TlCeCdBr6 (P-31c) / r2SCAN+U / magnetic moment per atom: 0.1 μ_B/atom
NaY5W12O32 (P2/m, No. 10) / r²SCAN / magnetic moment per atom: 0.0 μ_B/atom
FrSeF6 (R-3m, No. 166) / r²SCAN / magnetic moment per atom: 0.0 μ_B/atom
CaCo3O(PO4)3 (P21/m) / r2SCAN+U / magnetic moment per atom: 0.0 μ_B/atom
VBrF (C2/m, No. 12) / r2SCAN+U+rVV10 / magnetic moment per atom: 0.0 μ_B/atom
SrAu2O4 (I4_1/a, No. 88) / HSEsol / magnetic moment per atom: 0.0 μ_B/atom
BaSr5Mg4 (P4/mmm, No. 123) / r²SCAN / magnetic moment per atom: 0.0 μ_B/atom
CaFeTeO6 (C2, No. 5) / r2SCAN+U (remark: the magnetic order is undecided) / magnetic moment per atom: 0.4 μ_B/atom
ZrPd2Zn3 (P4mm, No. 99) / r²SCAN / magnetic moment per atom: 0.1 μ_B/atom
Ca7LuPd8 (Pm-3m, No. 221) / r²SCAN / magnetic moment per atom: 0.0 μ_B/atom
Fe3Ir (Pm-3n, No. 223) / r2SCAN-L / magnetic moment per atom: 2.2 μ_B/atom
NH4WCl6 (C2/c, No. 15) / r2SCAN+U+rVV10 / magnetic moment per atom: 0.0 μ_B/atom
Ni2IrPt2 (R-3m, No. 166) / r²SCAN / magnetic moment per atom: 0.0 μ_B/atom
MnV2TeO7 (P-1, No. 2) / r²SCAN / magnetic moment per atom: 0.6 μ_B/atom
MnGe (P213) / r²SCAN / magnetic moment per atom: 1.3 μ_B/atom [observed: saturation moment per atom = 1 μB (cubic B20 (FeSi type), ceramic, high-field magnetisation)]
Zn3CoN (P4/mmm, No. 123) / LDA (VWN) / magnetic moment per atom: 0.1 μ_B/atom
Mn2Rh9Zn (P4/mmm, No. 123) / r²SCAN / magnetic moment per atom: 0.0 μ_B/atom
FeO (C2/c) / r2SCAN+U / magnetic moment per atom: 0.0 μ_B/atom
V2Pt9Ga (P4/mmm, No. 123) / r²SCAN / magnetic moment per atom: 0.0 μ_B/atom
Cs3Pb2NpSe6 (C2/m, No. 12) / r2SCAN+rVV10 / magnetic moment per atom: 0.0 μ_B/atom
MoTcP2 (Pmn2_1, No. 31) / r²SCAN / magnetic moment per atom: 0.0 μ_B/atom
LuCu2O4 (I4_1/a, No. 88) / HSE06 / magnetic moment per atom: 0.1 μ_B/atom
La2PtGe3 (P6/mmm, No. 191) / r²SCAN / magnetic moment per atom: 0.0 μ_B/atom
Sc5Pt (C2/m, No. 12) / r²SCAN / magnetic moment per atom: 0.2 μ_B/atom
FeNiZn4Ag2 (P4/mmm, No. 123) / PBEsol / magnetic moment per atom: 0.3 μ_B/atom
Ti2Co3Al2 (R3m, No. 160) / HSE06 / magnetic moment per atom: 0.9 μ_B/atom
Co3Pd5 (P4/mmm, No. 123) / PBEsol+SOC / magnetic moment per atom: 0.9 μ_B/atom
Ni3AuC (Pm-3m, No. 221), on the lattice of Ni3AuO / WC / magnetic moment per atom: 0.0 μ_B/atom
RhPdPt14 (Amm2, No. 38) / r²SCAN / magnetic moment per atom: 0.4 μ_B/atom
K2HgReCl8 (P2/m, No. 10) / r2SCAN+rVV10 / magnetic moment per atom: 0.0 μ_B/atom
Co3NiN (Pm-3m) / r²SCAN / magnetic moment per atom: 1.1 μ_B/atom
Tl2TiCl5 (Pmmm) / r2SCAN+U+rVV10 / magnetic moment per atom: 0.0 μ_B/atom